Bi2FeInO6 (Pc)
functional: r2SCAN+U
ΔHf: -1.56 eV atom⁻¹

Rb2CuAuC4 (P4/mmm), 3 + 3 superlattice
functional: PET-MAD-S 1.6 (machine-learned potential)
ΔHf: 0.13 eV atom⁻¹

manganese carbide (Mn2C) (Pbcn)
functional: r2SCAN
ΔHf: -0.05 eV atom⁻¹

BiInSb2Se6 (Cm), sheet, 1 layer
functional: rVV10
ΔHf: -0.26 eV atom⁻¹

Ba2AuZn3Ga4 (P-4m2)
functional: r2SCAN
ΔHf: -0.42 eV atom⁻¹

magnesium zinc cadmium oxide (Mg2ZnCdO4) (I-4)
functional: r2SCAN+D3(BJ)
remark: doubtful: it includes the strain energy of another functional's geometry
ΔHf: -2.13 eV atom⁻¹

pyrochlore yttrium dititanate (Fd-3m)
functional: r2SCANh
ΔHf: -3.68 eV atom⁻¹
lab value: formation enthalpy -3870 kJ/mol, or -3.65 eV/atom (powder, 298.15 K, oxide melt solution calorimetry)

indium scandium selenide (InScSe2) (P4/mmm)
functional: RPA@r2SCAN
ΔHf: -1.06 eV atom⁻¹

Co(BF4)2 (C2/c)
functional: r2SCAN+U+rVV10
ΔHf: -2.81 eV atom⁻¹

intermetallic Y3AgZn3 (C2/m)
functional: r2SCAN
ΔHf: -0.33 eV atom⁻¹

lutetium scandium oxide (LuSc3O6) (R-3)
functional: r2SCAN
ΔHf: -3.78 eV atom⁻¹

potassium thallium platinum oxide (K2Tl2PtO6) (C2/m)
functional: r2SCAN
ΔHf: -1.10 eV atom⁻¹

Y2GaGe (P21/m)
functional: r2SCAN
ΔHf: -0.91 eV atom⁻¹

VSiF6 (R-3)
functional: r2SCAN+U
ΔHf: -3.29 eV atom⁻¹

niobium chromium nitride (Nb3CrN4) (R-3m)
functional: PBEsol
remark: doubtful
ΔHf: -1.04 eV atom⁻¹

wurtzite MgS (P63mc)
functional: PBEsol
ΔHf: -1.42 eV atom⁻¹
lab value: MgS (rock salt, Fm-3m): formation enthalpy -346 kJ/mol, or -1.79 eV/atom

intermetallic Ca8Cu2Al (C2/m)
functional: r2SCAN
ΔHf: -0.02 eV atom⁻¹

cobalt nickel arsenide (Co3NiAs8) (Cm)
functional: r2SCAN
ΔHf: -0.27 eV atom⁻¹

BaY2N2 (I4/mmm)
functional: PBEsol
ΔHf: -1.16 eV atom⁻¹

LaAu2GeSb (P4/nmm)
functional: MACE-MPA-0 (machine-learned potential)
ΔHf: -0.59 eV atom⁻¹

strontium nickel boride (SrNi12B6) (R-3m)
functional: r2SCAN
ΔHf: -0.35 eV atom⁻¹

Ti2MoAl (Fm-3m)
functional: r2SCAN
ΔHf: -0.35 eV atom⁻¹

ZrW2O8 (P213)
functional: vdW-DF3-opt2
ΔHf: -2.60 eV atom⁻¹

TaSbO4 (Pnna)
functional: r2SCAN
ΔHf: -2.42 eV atom⁻¹